First-principles data

We ran DFT (r2SCAN) on CuZn2GaTe4 (space group I-42m) and found that its lattice thermal conductivity along a at 300 K by the Boltzmann equation in r2SCAN is 12.24 W/(m K), its lattice thermal conductivity along b at 300 K by the Boltzmann equation in r2SCAN is 12.24 W/(m K), its lattice thermal conductivity along c at 300 K by the Boltzmann equation in r2SCAN is 12.05 W/(m K), its free path beyond which half of the heat is carried at 300 K by the Boltzmann equation in r2SCAN is 182.4 nm, its mean lattice thermal conductivity with one isotope of each element at 300 K by the Boltzmann equation in r2SCAN is 12.48 W/(m K) and its share of the heat-carrying phonons' scattering that is by four-phonon collisions at 300 K by the Boltzmann equation in r2SCAN is 15.0 %.

When migration of the Br interstitial in rhombohedral lanthanum aluminate (+1 charge state) is calculated with DFT (r2SCAN), the migration barrier (in all three dimensions) is 1.55 eV.

When LaCdSnH (space group No. 129) is calculated with DFT (r2SCAN), the volume is 21 Å³/atom.

We ran r2SCAN+rVV10 on W4Al3B4 (space group P42/nmc) and found that its volume is 11 Å³/atom.

We ran rVV10 on a 2D slab of PbZnTe2 (space group No. 156) (1 layer thick) and found that its cleavage energy is 0.3 J/m2.

When KSn2VBr8 (space group No. 2) is calculated with hybrid DFT (HSE06), the sizes of the largest moments within atomic spheres (V) is 1.84 μB.

When PtSnS (space group No. 29) is calculated with DFT (r2SCAN), the field gradient Vzz (Sn) is 20.3 ×10²¹ V/m², the field gradient's asymmetry (Sn) is 0.03, the field gradient Vzz (S) is -1.46 ×10²¹ V/m², the field gradient's asymmetry (S) is 0.72, the quadrupole coupling size (S) is 2.44 MHz and the highest NQR line (S) is 1.32 MHz.

When I4/mmm tungsten disilicide (110) on an Im-3m tungsten (111) substrate is calculated with r2SCAN+rVV10, the work of separation is 4.83 J/m², the shortest distance across is 2.38 Å and the contact potential is 0.0289 eV.

When Y2Pd2Sn (space group No. 71) is calculated with DFT (r2SCAN), the elastic constant (C11) is 156 GPa, the elastic constant (C12) is 93.2 GPa, the elastic constant (C13) is 72.7 GPa, the elastic constant (C22) is 139 GPa, the elastic constant (C23) is 66.4 GPa and the elastic constant (C33) is 138 GPa.

We ran rVV10 on Zr substituting for Hf in hafnium trisulfide (space group No. 11) (1/12 substitution) and found that its substitution energy is -0.2 eV.

When CsAgO (space group No. 139) is calculated with r2SCAN and r2SCAN+rVV10, the electronic permittivity is 3.77, the ionic permittivity is 3.03, the refractive index is 1.94, the birefringence is 0.190, the reflectance below the gap is 0.102 and the electronic polarisability is 9.01 Å³ per formula unit.

When Sr2MgAsP (space group Cmc21) is calculated with r2SCAN and r2SCAN+rVV10, the refractive indices for light polarised (along a) is 2.682, the refractive indices for light polarised (along b) is 2.639 and the refractive indices for light polarised (along c) is 2.703.

We ran DFT (r2SCAN) on Ca5Ir3O12 (space group No. 189) and found that its cohesive energy with spin-orbit coupling is 5.36 eV/atom.

We ran HSE06 + SOC on n-type carriers in Hg4Te3S (space group No. 115) and found that its highest power factor over relaxation time (with a coefficient of at least 100 microvolt per K, 300 K) is 0.99 ×10¹⁰ W/(m K² s).

When Pd9GaSb2 (space group No. 123) is calculated with DFT (r2SCAN), the interband ε2 (0.5 eV) is 32, the interband ε2 (0.75 eV) is 29, the interband ε2 (1 eV) is 37, the interband ε2 (1.25 eV) is 51, the interband ε2 (1.5 eV) is 45 and the interband ε2 (2 eV) is 34.

When the (100) surface of Y6P2TeSe3 (space group C2/m) (ending in Y over TeSe) is calculated with DFT (r2SCAN), the work function is 2.7 eV.

We ran DFT (LDA) on Ni3SnN (space group No. 221) (+3% equibiaxial strain in (111), other strain components zero) and found that its density of states within about 0.2 eV of the Fermi level is 0.863 states/eV per atom.

When Ta3WRu2 (space group Imma) is calculated with DFT (r2SCAN), the absorption of a small sphere in water (400 to 700 nm) is 8.4 μm²/μm³ and the absorption of a small sphere in water (700 to 1350 nm) is 3.3 μm²/μm³.

When F substituting for S in TlSbP2S6 (space group No. 4) (at (0.09, 0.7, 0.23), Wyckoff 2a) is calculated with hybrid DFT (HSE06), the transition level above valence band (+1/-1) is 1.71 eV and the transition level below conduction band (+1/-1) is 0.92 eV.

When n-type carriers in bismuth silicon oxide (space group No. 197) is calculated with HSE06 + SOC, the highest power factor over relaxation time (300 K) is 6.5 ×10¹⁰ W/(m K² s), the highest power factor over relaxation time (600 K) is 13 ×10¹⁰ W/(m K² s) and the highest power factor over relaxation time (900 K) is 18 ×10¹⁰ W/(m K² s).

We ran AFQMC on cohesion (against r2SCAN) on MgZn2P2 (space group No. 164) and found that its correction by AFQMC to the cohesive energy is -0.10 eV per atom.

We ran r2SCAN+rVV10 on Rb2US2Cl4 (space group C2/m) and found that its calculated band gap is 1.4 eV.

When rock-salt dysprosium phosphide is calculated with r2SCAN+rVV10, the bulk modulus is 95 GPa.

When Hf2PdCu3Al2 (space group P3m1) is calculated with DFT (r2SCAN) (remark: metallic, and in good metals electrons carry most of the heat), the bulk over shear modulus is 1.94, the longitudinal sound speed is 5.16 km/s, the transverse sound speed is 2.85 km/s, the mean sound speed is 3.18 km/s, the Debye temperature is 380 K and the minimum lattice thermal conductivity is 0.97 W/(m K).

When SrCuBi (space group No. 194) is calculated with r2SCAN+rVV10 (remark: may be too low, without LO-TO splitting), the highest phonon frequency is 170 cm-1.

When La3AgGeS7 (space group P63) is calculated with DFT (r2SCAN) (remark: signs depend on the cell's orientation), the piezoelectric strain coefficient (d14) is -2.9 pC/N, the piezoelectric strain coefficient (d15) is -6.3 pC/N, the piezoelectric strain coefficient (d31) is -6.0 pC/N and the piezoelectric strain coefficient (d33) is 10.4 pC/N.

When H vacancy in NH4CsF2 (space group Pnma) (site 8d at 0.17 0.55 0.44, in equilibrium with the phases into which the crystal would decompose) is calculated with r2SCAN with HSE06 band edges, the formation energy with Fermi level in mid gap is 2.14 eV.

When manganese pyroarsenate (space group No. 14) is calculated with DFT (r2SCAN), the volume is 12 Å³/atom. In the lab, Mn2As2O7 (C2/m) shows a volume of 12.57 Å³/atom (295 K, diffraction).

We ran r2SCAN+U shifted to the HSE06 gap on LiMgCrO4 (space group No. 63) and found that its calculated onset above band gap is 1.55 eV, its onset of direct absorption at 10 per μm is 4.15 eV, its direct absorption at 589 nm is 0.00 per μm and its efficiency of an ideal solar cell 0.5 μm thick by direct absorption is 2.6 %.

When KOsOF4 (space group No. 12) is calculated with DFT (r2SCAN), the shear modulus is 27.8 GPa, the Young's modulus is 67.9 GPa, the Poisson ratio is 0.22, the density is 5.36 g/cm³, the hydrostatic bulk modulus is 23.1 GPa and the universal anisotropy index is 8.1.

When Na2Ag2CdCl6 (space group No. 12) is calculated with DFT (r2SCAN), the nearest neighbours (Cd–Cl) is 2.59 Å, the nearest neighbours (Ag–Cl) is 2.69 Å and the nearest neighbours (Na–Cl) is 2.76 Å.

We ran DFT (r2SCAN) on TiAuAl (space group P63/mmc) and found that its mean phonon frequency (Ti) is 195 cm-1, its mean phonon frequency (Au) is 93 cm-1 and its mean phonon frequency (Al) is 262 cm-1.